C₈H₅Br₂NO₄ (P2₁/c, #14)
functional: r2SCAN+rVV10
volume: 11.9 Å³/atom

BiInS₃ (P2₁/m, #11)
functional: r2SCAN+rVV10
volume: 24.8 Å³/atom

Rb₆TeSe₅ (P31m, #157)
functional: r²SCAN
volume: 40.9 Å³/atom

LiAgSO₄ (I-4, #82)
functional: PBEsol+D3(BJ)
volume: 13.4 Å³/atom

Hf3Cu2Zn4 (C2/m)
functional: r²SCAN
volume: 16.0 Å³/atom

VRhSn (F-43m)
functional: B1WC
volume: 17.6 Å³/atom

CdI2-type CoBr₂
functional: RPBE
volume: 32.9 Å³/atom

Ge₄Si₅C₃ (Pm, #6), at 4 GPa
functional: GAM
volume: 15.8 Å³/atom

ThCu5Sb3 (P63/mmc)
functional: r2SCAN+rVV10
volume: 20.1 Å³/atom

GaVS₂ (P-6m2, #187)
functional: r²SCAN
volume: 17.3 Å³/atom

Ba₂AuN (R-3m, #166)
functional: WC
volume: 27.2 Å³/atom

CaV₂O₆ (C2/m, #12)
functional: r²SCAN
volume: 14.2 Å³/atom

TiVN₂ (R-3m, #166), 2 + 2 superlattice
functional: PET-OMat-S (machine-learned potential)
volume: 9.2 Å³/atom

Mg₂CdHg₄S₇ (R3m, #160), +1% biaxial strain in the (0001) plane
functional: PET-MAD-S 1.6+D3(BJ) (machine-learned potential)
volume: 24.9 Å³/atom

V₃CS (Cmcm, #63)
functional: r²SCAN
volume: 11.2 Å³/atom

Sc₆NiRu₂Ir₃ (C2/m, #12), +3% uniaxial strain along [010]
functional: CHGNet 0.3.0 (machine-learned potential)
volume: 16.7 Å³/atom

P (R-3m, #166), -1.2% uniaxial strain along [0001]
functional: DFT-LDA
volume: 21.7 Å³/atom
experiment: unstrained P (Cmce): volume = 19.03 Å³/atom (293 K, diffraction)

MgSc2Ga (P4/mmm)
functional: HSE
volume: 20.5 Å³/atom

MgRuNi₂C (P4/mmm, #123)
functional: HSE
volume: 11.4 Å³/atom

CrMnRhZn (F-43m, #216)
functional: r²SCAN
volume: 13.9 Å³/atom

Na₂CuF₄ (P2₁/c, #14)
functional: CHGNet 0.3.0 (machine-learned potential)
volume: 12.8 Å³/atom
experiment: volume = 12.26 Å³/atom (diffraction)

InVO3 (P4mm)
functional: r2SCAN+U
volume: 13.0 Å³/atom

Nb₅Pd (Cmmm, #65)
functional: r²SCAN
volume: 17.4 Å³/atom

Rb₂KPdCl₆ (I4/m, #87)
functional: HSE
volume: 30.3 Å³/atom

BaTiP2 (C2/m)
functional: PET-MAD-S 1.6 (machine-learned potential)
volume: 22.9 Å³/atom

MgPd4Sn (C2/m)
functional: r²SCAN
volume: 16.0 Å³/atom

Si2S3Se (P1)
functional: optB88-vdW
volume: 24.8 Å³/atom

AsP (R-3m, #166)
functional: BEEF-vdW
volume: 21.9 Å³/atom

LaRh₃Sb₂ (C2/m, #12)
functional: r²SCAN
volume: 20.1 Å³/atom

HfNb3V2N6 (P3m1)
functional: HSE
volume: 9.9 Å³/atom

Fe5Co3 (R32)
functional: GGA-PBEsol
volume: 11.1 Å³/atom

Cu₃AsSe₂S₂ (Fmm2, #42)
functional: r²SCAN
volume: 19.7 Å³/atom